First-principles data

[r2SCAN+SOC] (100) ThBa2S6 surface [P42/nmc], 5.5 Å film: computed direct gap Eg,dir = 2.366 eV; vs measured: bulk ThBa2S6 (P42/nmc): band gap 2.46 eV (optical measurement)